Calculated properties

Sr2PtScO6 (Fm-3m); HSE06; calculated bandgap energy: 0.0 eV
Pd$_3$Te$_2$ (Cmcm), Al as a dilute alloying solute; r2SCAN (remark: it replaces Te); heat of solution ΔH$_{sol}$ at the solubility limit: 0.56 eV; relaxation volume ΔV$_{rel}$: -9.5 Å³ per solute atom
As$_3$FSr$_5$ (I4/mcm); r2SCAN+rVV10 and r2SCAN; electron Fröhlich coupling constant: 1.12; e⁻ polaron binding energy: 23 meV; effective mass of the electron polaron: 0.26 m_0; Fröhlich polaron coupling constant for holes: 1.82; E$_b$ (hole polaron): 38 meV; hole polaron effective mass: 0.82 m_0
AgRh4Ti5 (P4/mmm); PBEsol; enthalpy of formation: -0.6 eV/atom
RhS$_4$ScSr (Pnma); r2SCAN; V/N: 20 Å³/atom
Ag$_3$Hf (P4/nmm); r2SCAN, from the Fermi surface; mean free-carrier plasma frequency ω$_{pl}$: 5.04 eV
Au2GaBi (C2/m); r2SCAN; N(E$_F$): 0.39 per eV per atom
Ni5AlSi (P4/mmm); r2SCAN; nearest-neighbour bond length d(Ni–Si): 2.26 Å; nearest-neighbour bond length d(Ni–Al): 2.50 Å; Ni–Ni nearest-neighbor distance: 2.50 Å
Cd$_2$SSe (R$\bar{3}$m), applied [1$\bar{1}$00]–[11$\bar{2}$0] shear of +4.5%; HSE12s; calculated bandgap energy: 0.6 eV
BaSSeSr (R3m); r2SCAN+SOC; spin-orbit splitting energy Δ$_0$ of the valence band: 0.29 eV; spin splitting ΔE$_{VB}$: 0.00 meV; conduction-electron spin splitting: 0.00 meV
RbBa2(N3)5 (P2/c); r2SCAN shifted to the HSE06 gap; long-wavelength index of refraction: 1.87; ion-clamped dielectric constant: 3.50; index of refraction n for 589 nm light: 1.92; optical anisotropy Δn in the long-wavelength limit: 0.195; birefringence at 589 nm: 0.214; Abbe's number: 25
SrNb2O6 (C2/m), holes; r2SCAN+SOC; thermoelectric power (TEP) at 900 K with doping of 1e+18 per cubic centimetre: 865 μV/K; thermoelectric power (TEP) at 900 K with doping of 1e+19 per cubic centimetre: 667 μV/K; thermoelectric power (TEP) at 900 K with doping of 1e+20 per cubic centimetre: 469 μV/K; thermoelectric power (TEP) at 900 K with doping of 1e+21 per cubic centimetre: 273 μV/K
Ba$_2$MnSe$_3$ (Pnma); r2SCAN+rVV10; root mean square displacement (RMSD) of Ba along the crystallographic a axis at 298 K: 0.108 Å; rms displacement of Ba along the b axis at 298 K: 0.099 Å; root mean square atomic displacement (Ba, ∥ c, 298 K): 0.106 Å; root mean square displacement (RMSD) of Mn along the crystallographic a axis at 298 K: 0.105 Å; rms displacement of Mn along the b axis at 298 K: 0.103 Å; root mean square atomic displacement (Mn, ∥ c, 298 K): 0.107 Å
Mg$_2$RuY$_2$ (I4/mmm); r2SCAN; nearest-neighbour bond length d(Y–Ru): 2.93 Å; Mg–Mg nearest-neighbor distance: 3.07 Å
Sc3Ir (Cmcm), (010) surface; r2SCAN+rVV10; surface energy σ: 1.2 J/m^2
RhTa$_4$W$_3$ (Pmmm); r2SCAN; imaginary dielectric function ε$_2$ (interband only) at 0.5 eV: 82; imaginary dielectric function ε$_2$ (interband only) at 0.75 eV: 54; imaginary dielectric function ε$_2$ (interband only) at 1 eV: 47; imaginary dielectric function ε$_2$ (interband only) at 1.25 eV: 44; imaginary dielectric function ε$_2$ (interband only) at 1.5 eV: 40; imaginary dielectric function ε$_2$ (interband only) at 2 eV: 27
C$_{24}$H$_{16}$ (P2$_1$), pressure: 8 GPa; HSE06+D3(BJ); calculated bandgap energy: 0.6 eV; vs lab value: C24H16 (P21): optical gap 2.21 eV (film, UV-vis absorption onset)
C14H9O10S2Yb (P-1); r2SCAN+rVV10; rigidity modulus: 14.5 GPa; E: 37.1 GPa; Poisson's ratio (μ): 0.28; ρ: 2.54 g/cm³; bulk modulus B: 17.6 GPa; A^U: 5.9
HgRh$_2$Se$_4$ (Fd$\bar{3}$m), point defect $\mathrm{Tb_{Hg}}$; DD-RSH-CAM (remark: further charges may be stable; 4f levels left out); transition level ε(+/0) measured from the VBM: 0.92 eV; donor ionization energy (+/0): 0.01 eV
CaZrO3 (R3c), (11-20) surface, 11.3 Å film; MACE-MPA-0+D3(BJ) (machine-learned potential); surface energy σ: 1.4 J/m^2
1T-PdSe$_2$; vdW-DF2; calculated bandgap energy: 0.0 eV; vs lab value: PdSe2 (Pbca): band gap 0.4 eV (powder, resistivity)
HoRh(110) [Pm$\bar{3}$m]/potassium chloride (100) [Fm$\bar{3}$m] interface; r2SCAN+rVV10; minimum interfacial distance: 2.59 Å; interfacial dipole: 2.30 eV
C12H19BiCl2N2 (P-1); HSE06; calculated minimum direct energy gap: 4.70 eV; bandgap calculated with spin–orbit coupling (SOC): 4.34 eV; calculated smallest direct gap including spin–orbit coupling (SOC): 4.34 eV
Au$_2$Eu (Imma); r2SCAN; plasma energy ħω_p: 4.04 eV; root mean square (RMS) electron velocity on the Fermi surface: 6.06 ×10⁵ m/s; ρ$_{0λ}$ product: 19.9 ×10⁻¹⁶ Ω m²; ħω_p,min: 3.53 eV; ω$_p$,max: 4.43 eV; ρλ along the most favorable axis: 16.1 ×10⁻¹⁶ Ω m²